Computed values

When GeSi3 (space group R3m, No. 160) is calculated with PET-OMAD-S (machine-learned potential), the S(298.15 K) is 91.08 J/(mol K).

We ran GGA-PBE on the calcium lead sulfide CaPbS2 (space group P4/mmm, No. 123) and found that its mean linear expansion coefficient α at 300 K is 17.34 ppm/K, its mode-averaged Grüneisen parameter at T = 300 K is 1.848, its molar heat capacity at constant pressure and 300 K is 98.08 J/(mol K) and its S(298.15 K) is 150.52 J/(mol K).

When ZrMo2 Laves phase is calculated with PET-OMAD-S (machine-learned potential), the lowest Γ-point phonon frequency excluding acoustic modes (imaginary reported as negative) is 171.0 cm-1, the mean linear expansion coefficient α at 300 K is 4.561 ppm/K, the mode-averaged Grüneisen parameter at T = 300 K is 1.102, the molar heat capacity at constant pressure and 300 K is 70.83 J/(mol K) and the S(298.15 K) is 96.21 J/(mol K).

We ran r2SCAN, harmonic, at constant volume on YbNiIn4 intermetallic (space group Cmcm, No. 63) and found that its harmonic phonon specific heat C_ph at 298 K using the r2SCAN functional is 145.8 J/(mol K).

We ran r2SCAN, harmonic on the beryllium niobium nitride Be2NbN3 (space group Cc, No. 9) and found that its ratio of upper to lower edge energy of the lowest-energy phonon gap with the r2SCAN meta-GGA (taken as 1 if gapless) is 1, its zero-point energy (r2SCAN) is 95.9 meV atom⁻¹ and its harmonic vibrational entropy at 298 K from r2SCAN is 71.4 J/(mol K).

We ran GGA-PBEsol on AlB2-type ZrB2 (at a pressure of 7.5 GPa) and found that its S(298.15 K) is 33.54 J/(mol K). In experiments on ZrB2 (P6/mmm) at ambient pressure, the standard entropy is 35.9 J/(mol K) (298 K).

When Hf2CoCuSn2 intermetallic (space group I-42d, No. 122) (element: Sn) is calculated with PBEsol, harmonic, at constant volume, the harmonic C_v(298 K) from PBEsol is 141.6 J/(mol K).

We ran a learned potential, harmonic, on a structure that the potential relaxed and DFT didn't on the scandium selenide Sc2Se3 (space group R-3, No. 148) and found that its MLIP ratio of the top to the bottom of the first phonon gap (1 if gapless) is 1, its MLIP zero-point energy E_ZPE is 31.8 meV atom⁻¹ and its vibrational entropy at 298 K from a machine-learning potential is 164.5 J/(mol K).

We ran r2SCAN+D4, harmonic, at constant volume on the mercury titanium oxide HgTiO3 (space group C2/m, No. 12) and found that its harmonic phonon specific heat C_ph at 298 K using the r2SCAN functional is 97.0 J/(mol K).

We ran PET-OMAD-S (machine-learned potential) on parascandolaite (KMgF3) and found that its mean linear expansion coefficient α at 300 K is 18.64 ppm/K, its mode-averaged Grüneisen parameter at T = 300 K is 1.430, its molar heat capacity at constant pressure and 300 K is 110.80 J/(mol K) and its S(298.15 K) is 125.35 J/(mol K). Experimentally, KMgF3 (Pm-3m) has a Grüneisen parameter of 1.83 (thermodynamic, from αK_T/ρC_V).

When the sodium indium phosphide Na3InP2 (space group P21/c, No. 14) is calculated with r2SCAN, quasi-harmonic to first order, at constant pressure, with the electrons' part, if any, the heat capacity at constant pressure at 300 K (r2SCAN) is 144.6 J/(mol K).

We ran PBEsol, harmonic, at constant volume on HgTl3Bi intermetallic (space group I4mm, No. 107) and found that its harmonic C_v(298 K) from PBEsol is 124.0 J/(mol K).

We ran PBEsol, quasi-harmonic to first order, at constant pressure, with the electrons' part, if any on NaZr3TiN5 (space group C2/m) and found that its constant-pressure heat capacity at 300 K calculated with PBEsol is 201 J/(mol K).

When the tantalum oxide Ta2O5 (space group I-4, No. 82) is calculated with r2SCAN, harmonic, the ratio of upper to lower edge energy of the lowest-energy phonon gap with the r2SCAN meta-GGA (taken as 1 if gapless) is 1.01, the zero-point energy (r2SCAN) is 69.1 meV atom⁻¹ and the harmonic vibrational entropy at 298 K from r2SCAN is 142.1 J/(mol K). In the lab, Ta2O5 (phase not stated) shows a standard entropy of 34.2 cal/(mol K) (298 K).

We ran PET-OMAD-S (machine-learned potential) on ScGaAlN3 (space group P3m1) and found that its lowest Γ-point phonon frequency excluding acoustic modes (imaginary reported as negative) is 140.1 cm-1, its mean linear expansion coefficient α at 300 K is 8.951 ppm/K, its α_⊥c(300 K) is 9.024 ppm/K, its linear thermal expansion coefficient parallel to the c axis at 300 K is 8.806 ppm/K, its mode-averaged Grüneisen parameter at T = 300 K is 1.879 and its molar heat capacity at constant pressure and 300 K is 113.58 J/(mol K).

When ZnAl2GeN4 (space group I-42m, No. 121) (element: Ge) is calculated with r2SCAN+rVV10, harmonic, the ratio of upper to lower edge energy of the lowest-energy phonon gap with the r2SCAN meta-GGA (taken as 1 if gapless) is 1.07, the zero-point energy (r2SCAN) is 88.8 meV atom⁻¹, the harmonic vibrational entropy at 298 K from r2SCAN is 105.6 J/(mol K), the Ge phonon band center from r2SCAN is 286 cm-1, the average force constant of the Ge atoms from the r2SCAN meta-GGA is 466 N/m and the single-axis r.m.s. atomic displacement √⟨u²⟩ of Ge at T = 0 K (r2SCAN meta-GGA) is 0.0323 Å.

When the indium fluoride InF3 (space group R-3c, No. 167) is calculated with GGA-PBEsol, the S(298.15 K) is 109.68 J/(mol K). Experiment gives it a standard entropy of 110 J/(mol K) (298 K).

When AgCuAl2 (space group R3m) is calculated with GGA-PBEsol, the lowest Γ-point phonon frequency excluding acoustic modes (imaginary reported as negative) is 81.99 cm-1, the mean linear expansion coefficient α at 300 K is 18.49 ppm/K, the mode-averaged Grüneisen parameter at T = 300 K is 2.313, the molar heat capacity at constant pressure and 300 K is 97.68 J/(mol K) and the S(298.15 K) is 132.04 J/(mol K).

When hcp Hf (space group P63/mmc, No. 194) (at a pressure of 6 GPa) is calculated with GGA-PBEsol, the lowest Γ-point phonon frequency excluding acoustic modes (imaginary reported as negative) is 77.03 cm-1, the mean linear expansion coefficient α at 300 K is 4.954 ppm/K, the mode-averaged Grüneisen parameter at T = 300 K is 0.992, the molar heat capacity at constant pressure and 300 K is 25.04 J/(mol K) and the S(298.15 K) is 43.68 J/(mol K). In the lab, Hf (P63/mmc) at ambient pressure shows a Grüneisen parameter of 1 and a standard entropy of 43.6 J/(mol K) (298 K). In the lab, Hf (hcp, P63/mmc) at ambient pressure shows a linear thermal expansion coefficient of 5.9 10⁻⁶/K (273 to 1273 K) and a heat capacity of 6.15 cal/(mol K) (298.15 K).

We ran GGA-PBEsol on fluorite-type AuGa2 and found that its mean linear expansion coefficient α at 300 K is 15.14 ppm/K, its mode-averaged Grüneisen parameter at T = 300 K is 1.885, its molar heat capacity at constant pressure and 300 K is 75.00 J/(mol K) and its S(298.15 K) is 125.46 J/(mol K).

When Ga3BAs4 (space group P-43m, No. 215) is calculated with PET-OMAD-S (machine-learned potential), the mean linear expansion coefficient α at 300 K is 7.881 ppm/K, the mode-averaged Grüneisen parameter at T = 300 K is 0.967, the molar heat capacity at constant pressure and 300 K is 179.84 J/(mol K) and the S(298.15 K) is 239.12 J/(mol K).

We ran GGA-PBEsol on AlBP2 (space group R3m, No. 160) and found that its S(298.15 K) is 65.44 J/(mol K).

We ran a learned potential, quasi-harmonic to first order, at constant pressure, on a structure that the potential relaxed and DFT didn't on layered LiCoO2 (space group R-3m, No. 166) and found that its molar heat capacity C_p at 300 K using a machine-learning force field is 70.8 J/(mol K). In the lab, LiCoO2 (R-3m) shows a heat capacity of 71.56 J/(mol K) (298.15 K, adiabatic calorimetry).

When DyRhBi intermetallic (space group Pnma, No. 62) is calculated with PBEsol, quasi-harmonic to first order, at constant pressure, with the electrons' part, if any, the constant-pressure heat capacity at 300 K calculated with PBEsol is 75.9 J/(mol K).